Reported measurements

As measured, TbN (NaCl type, Fm-3m, Z = 4) is found to have a cell volume V of 120 Å³.
As measured, K3LuSi3O9 (Pmn21, 64 atoms per cell, diffraction) is found to have a cell volume V of 1059 Å³.